{"compound": "zinc-blende GaP", "space_group": "F-43m", "method": "PBEsol on HSE06 bands + SOC", "mean mobility of electrons over crystal directions at 300 K [cm²/Vs]": 277.9, "hole mobility at 300 K averaged over x, y and z [cm²/Vs]": 240.6, "measured": "electron mobility = 150 cm²/(V s) (298 K), hole mobility = 150 cm²/(V s) (300 K, handbook's upper value for pure samples)"}
{"compound": "rock salt BaS", "system": "-1% biaxial strain in the (001) plane", "method": "PBEsol on HSE06 bands + SOC", "mean mobility of electrons over crystal directions at 300 K [cm²/Vs]": 43.28, "average electron mobility in the strained plane at 300 K [cm²/Vs]": 43.39, "300 K electron mobility, perpendicular to the plane of strain [cm²/Vs]": 43.07}
{"compound": "zinc blende GaAs", "system": "-2.4% uniaxial strain along [110]", "method": "PBEsol on HSE06 bands + SOC", "mean mobility of electrons over crystal directions at 300 K [cm²/Vs]": 8663, "electron mobility μe in the loading direction at T = 300 K [cm²/Vs]": 8630, "average μe perpendicular to the stress direction at T = 300 K [cm²/Vs]": 8679, "hole mobility at 300 K averaged over x, y and z [cm²/Vs]": 852.4, "μh along the stress axis at 300 K [cm²/Vs]": 1808, "300 K mobility of holes averaged over directions perpendicular to the stress [cm²/Vs]": 374.6, "measured": "unstrained GaAs (F-43m): electron mobility = 8000 cm²/(V s) (295 K, Hall mobility); unstrained GaAs (zincblende, F-43m): hole mobility = 400 cm²/(V s) (300 K, pure)"}
{"compound": "zinc blende AlAs", "system": "-2.4% biaxial strain in the (110) plane", "method": "PBEsol on HSE06 bands + SOC", "mean mobility of electrons over crystal directions at 300 K [cm²/Vs]": 491.0, "average electron mobility in the strained plane at 300 K [cm²/Vs]": 302.2, "300 K electron mobility, perpendicular to the plane of strain [cm²/Vs]": 868.6, "hole mobility at 300 K averaged over x, y and z [cm²/Vs]": 388.3, "average hole mobility in the strained plane at 300 K [cm²/Vs]": 526.6, "μh (300 K, perpendicular to the strained plane) [cm²/Vs]": 111.8, "measured": "unstrained AlAs (F-43m): hole mobility = 100 cm²/(V s) (approximate); unstrained AlAs (cubic, F-43m): electron mobility = 180 cm²/(V s) (300 K)"}
{"compound": "GaAlN2", "space_group": "R-3m", "method": "PBEsol on HSE06 bands + SOC", "mean mobility of electrons over crystal directions at 300 K [cm²/Vs]": 546.8, "electron mobility perpendicular to the c axis at 300 K [cm²/Vs]": 520.0, "c-axis electron mobility at 300 K [cm²/Vs]": 600.2, "hole mobility at 300 K averaged over x, y and z [cm²/Vs]": 42.07, "hole mobility within the (001) plane at 300 K [cm²/Vs]": 39.66, "hole mobility parallel to c at T = 300 K [cm²/Vs]": 46.91, "measured": "Al0.5Ga0.5N (alloy, P63mc): electron mobility = 33.6 cm²/(V s) (film, doped, 1.4e+18 carriers per cm³, 295 K, Hall mobility, van der Pauw Hall effect); Al0.5Ga0.5N (alloy, wurtzite, P63mc): hole mobility = 2.7 cm²/(V s) (film, 2.2e+17 carriers per cm³, p-type, Mg-doped, on AlN/sapphire template)"}
{"compound": "antifluorite Na2Te", "method": "PBEsol on HSE06 bands + SOC", "mean mobility of electrons over crystal directions at 300 K [cm²/Vs]": 131.7, "electron mobility μe in the loading direction at T = 300 K [cm²/Vs]": 131.7, "average μe perpendicular to the stress direction at T = 300 K [cm²/Vs]": 131.7}
{"compound": "wurtzite BP", "space_group": "P63mc", "system": "+1.6% biaxial strain in the (11-20) plane", "method": "PBEsol on HSE06 bands + SOC", "remark": "doubtful", "mean mobility of electrons over crystal directions at 300 K [cm²/Vs]": 3096, "average electron mobility in the strained plane at 300 K [cm²/Vs]": 3391, "300 K electron mobility, perpendicular to the plane of strain [cm²/Vs]": 2508, "hole mobility at 300 K averaged over x, y and z [cm²/Vs]": 3308, "average hole mobility in the strained plane at 300 K [cm²/Vs]": 2111, "measured": "BP (F-43m): hole mobility = 500 cm²/(V s) (1e+18 carriers per cm³, 295 K); unstrained BP (F-43m): electron mobility = 40 cm²/(V s) (300 K)"}
{"compound": "wurtzite InN", "space_group": "P63mc", "method": "PBEsol on HSE06 bands + SOC", "mean mobility of electrons over crystal directions at 300 K [cm²/Vs]": 4975, "electron mobility perpendicular to the c axis at 300 K [cm²/Vs]": 5200, "c-axis electron mobility at 300 K [cm²/Vs]": 4524, "average electron mobility in the strained plane at 300 K [cm²/Vs]": 5200, "300 K electron mobility, perpendicular to the plane of strain [cm²/Vs]": 4524, "hole mobility at 300 K averaged over x, y and z [cm²/Vs]": 51.79, "measured": "electron mobility = 3200 cm²/(V s) (wurtzite, 298 K, low doping), electron mobility = 3200 cm²/(V s) (wurtzite), electron mobility = 3300 cm²/(V s), hole mobility = 30 cm²/(V s) (wurtzite, 300 K)"}
{"compound": "zinc-blende InP", "space_group": "F-43m", "system": "-1.5% biaxial strain in the (001) plane", "method": "PBEsol on HSE06 bands + SOC", "mean mobility of electrons over crystal directions at 300 K [cm²/Vs]": 3639, "average electron mobility in the strained plane at 300 K [cm²/Vs]": 3668, "300 K electron mobility, perpendicular to the plane of strain [cm²/Vs]": 3580, "hole mobility at 300 K averaged over x, y and z [cm²/Vs]": 246.9, "average hole mobility in the strained plane at 300 K [cm²/Vs]": 262.3, "μh (300 K, perpendicular to the strained plane) [cm²/Vs]": 216.0, "measured": "unstrained InP (F-43m): electron mobility = 5400 cm²/(V s) (300 K, handbook's upper value for pure samples); unstrained InP (zincblende, F-43m): hole mobility = 0.015 m²/(V s) (298 K)"}
{"compound": "YAlN2", "space_group": "P3m1", "method": "PBEsol on HSE06 bands + SOC", "mean mobility of electrons over crystal directions at 300 K [cm²/Vs]": 355.2, "electron mobility perpendicular to the c axis at 300 K [cm²/Vs]": 397.1, "c-axis electron mobility at 300 K [cm²/Vs]": 271.3}
{"compound": "zinc blende AlSb", "system": "+3% biaxial strain in the (110) plane", "method": "PBEsol on HSE06 bands + SOC", "mean mobility of electrons over crystal directions at 300 K [cm²/Vs]": 996.0, "average electron mobility in the strained plane at 300 K [cm²/Vs]": 1191, "300 K electron mobility, perpendicular to the plane of strain [cm²/Vs]": 605.2, "hole mobility at 300 K averaged over x, y and z [cm²/Vs]": 943.6, "average hole mobility in the strained plane at 300 K [cm²/Vs]": 474.1, "μh (300 K, perpendicular to the strained plane) [cm²/Vs]": 1883, "measured": "unstrained AlSb (F-43m): electron mobility = 200 cm²/(V s) (295 K, Hall mobility); unstrained AlSb (ZnS type, F-43m): hole mobility = 420 cm²/(V s)"}
{"compound": "periclase (MgO)", "system": "-0.5% biaxial strain in the (001) plane", "method": "PBEsol on HSE06 bands + SOC", "mean mobility of electrons over crystal directions at 300 K [cm²/Vs]": 295.0, "average electron mobility in the strained plane at 300 K [cm²/Vs]": 294.5, "300 K electron mobility, perpendicular to the plane of strain [cm²/Vs]": 295.9, "measured": "unstrained MgO (Fm-3m): electron mobility = 10 cm²/(V s)"}